First-principles data

## Pbcn Mo₂C (010) deposited on P6₃/mmc Na₃Sb (10-10)
r²SCAN+rVV10 results
remark: this method failed a lab check: work of separation
work of separation (WoS): 1.32 J m⁻²

## Cs₃UI₆ (#84)
r²SCAN+U results
average Bader volume of Cs: 42.4 Å^3
average Bader volume of U: 24.2 Å^3
average Bader volume of I: 57.1 Å^3

## Na₂AlBSe₄ (#82)
PBE0 results
volume per atom: 22.9 Å3/atom

## CuZrP₂ (#129)
MS-B86bl results
volume per atom: 15.0 Å3/atom

## GST124, neutral Ge antisite on the Te site (GeTe) (next to 3 Sb) in a sheet, 28-atom supercell
GGA-PBEsol results
remark: doubtful
E_vac − E_F: 5.06 eV

## RbMgAsBr₆ (#149)
GGA-PBEsol results
ΔE_f: -1.23 eV atom⁻¹

## ordered Rb₀.₅Li₀.₅Br (#71), pressurized to 6 GPa
WC results
calculated minimum direct band gap: 4.272 eV

## ZrPd₄Zn₂Ga (#123)
r²SCAN results
ρλ product along the least favorable axis: 16.8 ×10⁻¹⁶ Ω m²

## NbZn₂ Laves phase
PBEsol+DMFT at 600 K with a fixed double counting, paramagnetic results
DMFT spectral gap in the paramagnetic state: 0.0 eV
correlation-induced mass enhancement calculated with DMFT: 1.10
linear specific-heat coefficient γ (DMFT, per f.u.): 2.2 mJ/(mol K²)
DMFT instantaneous local magnetic moment: 1.778 μ_B
long-lived local magnetic moment (DMFT): 0.12 μ_B

## alpha-niobium dioxide
r²SCAN+SOC results
volume per atom: 11.8 Å3/atom
observed: volume 11.71 Å³/atom (diffraction)

## CaThGa3 (Cmcm)
r²SCAN results
unscreened free-electron (Drude) plasma energy: 2.65 eV
minimum principal-axis bare plasma energy ħω_p,min: 1.36 eV
energy of the lowest plasmon mode: 13.63 eV
solar absorptance of an opaque sample: 46 %
visible light transmittance of a 10 nm film: 21 %
spectral width of the indefinite-permittivity range: 0.01 eV

## ordered Hf₀.₅Ti₀.₅VSe₄ (#12), nanosheet, 1L
r²SCAN results
calculated band-gap energy: 0.00 eV

## Cu₂ZnSi₀.₆₂₅Sn₀.₃₇₅S₄ (#31), substitutionally disordered alloy
r²SCAN results
volume per atom: 18.6 Å3/atom

## Rb2CrO3 (C2/c)
r²SCAN+U results
valence band effective density of states N_v at 300 K: 5.9e+20 cm⁻³
separation of the two highest valence bands in the VBM spin channel: 0.15 eV
splitting between the highest spin-up and highest spin-down valence states: 1.71 eV

## Hf5Si3 on Si(111), with segregated Ba
r²SCAN results
interfacial energy σ: 0.88 J m⁻²

## CuNiO3 (R-3)
r²SCAN results
largest local moment: 0.77 μ_B
μ_0M: 0.26 T
spin polarization ratio at the Fermi energy (absolute value): 100 %

## Ba2NiPd (R3m)
r²SCAN+rVV10 results
spectral reflectance R(λ) at 450 nm: 46 %
spectral reflectance R(λ) at 550 nm: 43 %
spectral reflectance R(λ) at 633 nm: 44 %
spectral reflectance R(λ) at 650 nm: 43 %

## LiSr₄Si₄N₈F(100) (#104), terminated by SrSi over N, from the bulk band edges
HSE results
E_vac − E_CBM: -0.18 eV

## Tl4CdI6 (P4/mnc)
r²SCAN+rVV10 results
binding energy per atom relative to free atoms: 2.51 eV atom⁻¹

## TlGdOSe (P4/nmm)
r²SCAN+rVV10 results
calculated band-gap energy: 1.06 eV

## CoRh₂Ir₈ (#12)
r²SCAN results
number of electrons in occupied 3d states per Co atom: 7.6
normalized first moment of the occupied Co 3d projected density of states about E_F: -2.70 eV
number of electrons in occupied 4d states per Rh atom: 8.2
normalized first moment of the occupied Rh 4d projected density of states about E_F: -3.37 eV
number of electrons in occupied 5d states per Ir atom: 7.8
normalized first moment of the occupied Ir 5d projected density of states about E_F: -3.85 eV

## Sr₂MgGa₂ (#12)
r²SCAN results
spectral reflectance R(λ) at 450 nm: 52 %
spectral reflectance R(λ) at 550 nm: 52 %
spectral reflectance R(λ) at 633 nm: 53 %
spectral reflectance R(λ) at 650 nm: 53 %

## Ba₂Cu₂Cd₂S₅ (#12)
HSE results
calculated band-gap energy: 2.19 eV
observed: band gap 2.21 eV (UV-vis diffuse reflectance)

## HfFeCo₄ (#216)
r²SCAN results
bulk modulus: 190 GPa

## ZrPd2Zn (Pmmn)
r²SCAN results
N_4d(E_F) of Zr in states/(eV·Zr atom): 0.98
N_4d(E_F) of Pd in states/(eV·Pd atom): 0.21
N_3d(E_F) of Zn in states/(eV·Zn atom): 0.012

## Ba₅Sr₄In₄(100) (#87), terminated by half a plane of Ba over BaSrIn
r²SCAN results
γ_surf: 0.43 J m⁻²

## Na3Pr2SmSe6 (C2/m)
r²SCAN+rVV10 results
remark: 4f levels left out
energy above the convex hull: 1 meV per atom
crystallographic density D_x: 5.01 g cm⁻³

## Pu₄C₂Cl₅ (#71)
r²SCAN results
crystallographic density D_x: 7.91 g cm⁻³
energy relative to the most stable decomposition products: -25 meV per atom
cohesive energy of the solid: 4.88 eV atom⁻¹
N(E_F): 0.47 per eV per atom

## LiBaN (#62)
r²SCAN results
calculated band-gap energy: 0.93 eV

## SrGe2O5 (Cmce), at 600 K
r²SCAN results
frequency at 50% cumulative lattice thermal conductivity for 100 nm grains: 111 cm⁻¹
frequency at 90% cumulative lattice thermal conductivity for 100 nm grains: 545 cm⁻¹

## Tl₂AgCrCl₆ (#12)
HSE results
calculated band-gap energy: 2.97 eV

## Ba2AgAuSb2 (Pc)
SevenNet-0 (machine-learned potential) results
volume per atom: 32.7 Å3/atom